DFT results

| compound | symmetry | method | remark | enthalpy of formation [eV/atom] | observed |
|---|---|---|---|---|---|
| spinel ZnGa<sub>2</sub>O<sub>4</sub> | Fd-3m | r²SCAN+rVV10 | - | -2.07 | - |
| Ni2RuZnC | P4/mmm | DFT-r2SCAN | - | -0.04 | - |
| La<sub>2</sub>PtGe<sub>6</sub> | C2/m | DFT-r2SCAN | - | -0.70 | - |
| Cu2AsSe3 | Fdd2 | DFT-r2SCAN | - | -0.13 | - |
| MoMnOsZn | F-43m | rVV10 | doubtful: it includes the strain energy of another functional's geometry | 0.16 | - |
| Bi<sub>2</sub>SiSe<sub>5</sub> | Cmc2<sub>1</sub> | r²SCAN+rVV10 | - | -0.29 | - |
| HfZrPd<sub>2</sub> | Pmc2<sub>1</sub> | DFT-r2SCAN | - | -0.67 | - |
| TlSb(SO<sub>4</sub>)<sub>2</sub> | P-3 | DFT-r2SCAN | - | -1.37 | - |
| Cu2CoSiSe2Te2 | C2 | mBEEF | not the ground state; doubtful: it includes the strain energy of another functional's geometry | -0.20 | - |
| Al4Sb3As | P21 | PET-OMAD-S+D3(BJ) (machine-learned potential) | - | -0.03 | - |
| Bi<sub>2</sub>S<sub>3</sub> | C2/m | r²SCAN+rVV10 | - | -0.39 | Bi2S3 (Pnma): formation enthalpy = -143.1 kJ/mol (298 K, tabulated standard enthalpy of formation) |
| ZrTeSe | C2/m | r²SCAN+rVV10 | - | -1.31 | - |
| LaFeCoSi<sub>2</sub> | I-4m2 | DFT-r2SCAN | - | -0.55 | - |
| MgInGaSiO<sub>6</sub> | R3 | MACE-MPA-0 (machine-learned potential) | - | -2.33 | - |
| Zr<sub>2</sub>MoB<sub>6</sub> | P6/mmm | DFT-r2SCAN | - | -0.79 | - |
| RbB<sub>4</sub>N<sub>4</sub> | P-3m1 | r²SCAN+rVV10 | - | -1.23 | - |
| CsRbCaBr<sub>4</sub> | I4mm | DFT-PBEsol | - | -2.04 | - |
| Tl<sub>3</sub>Ce<sub>2</sub>BiSe<sub>6</sub> | C2/m | r²SCAN+rVV10 | - | -1.22 | - |
| Ga3AlN4 | Pm | r²SCAN+rVV10 | - | -0.95 | - |
| CuRuF<sub>7</sub> | Imma | r²SCAN+U | - | -1.94 | - |
| Sb<sub>2</sub>AsS<sub>4</sub>Cl | C2/m | r²SCAN+rVV10 | - | -0.36 | - |
| KCd<sub>2</sub>InTe<sub>2</sub>Se<sub>2</sub> | Fmm2 | MS1 | - | -0.62 | - |
| TiIrSi<sub>2</sub> | Pmn2<sub>1</sub> | DFT-PBEsol | - | -0.66 | - |
| B1 RbCl | - | optB86b-vdW | - | -2.15 | formation enthalpy = -435.4 kJ/mol (298 K) |